## Tl2Te2Se3 (C2/m)
r²SCAN+rVV10 results
real part of the dielectric function at 633 nm: 7.9
imaginary dielectric function ε_2(633 nm): 7.6

## Ruddlesden-Popper Ba2SnO4 (I4/mmm, tetragonal)
rigid-ion Morse (force field) results
average volume per atom: 16.4 Å^3/atom
experiment: volume = 16.17 Å³/atom (diffraction)